- open-framework Si (Si24) (space group Cmcm): r²SCAN shear elastic modulus 59.7 GPa, elastic modulus (E) 147 GPa, Poisson ratio 0.23, ρ 2.25 g/cm³, bulk modulus of elasticity 91.2 GPa, universal anisotropy index (5G_V/GR + KV/KR − 6) 0.18 [measured: density 2.163 g/cm³ (Si24), bulk modulus 91 GPa (powder, synchrotron X-ray diffraction in a diamond anvil cell); Si (Fd-3m): shear modulus 64.1 GPa, Young's modulus 163 GPa (single crystal, listed for {111} crack plane), Poisson's ratio 0.27 (298 K)]
- monoclinic La6As3P2Se (space group C2/m): r²SCAN+rVV10 ΔHf -1.94 eV atom⁻¹
- V3WFe2 (space group P4/mmm): r²SCAN net spin moment 0.26 Bohr magnetons per atom
- CrB-type nickel monoboride: BEEF-vdW V/N 8.2 Å^3/atom [measured: volume 8.02 Å³/atom (diffraction)]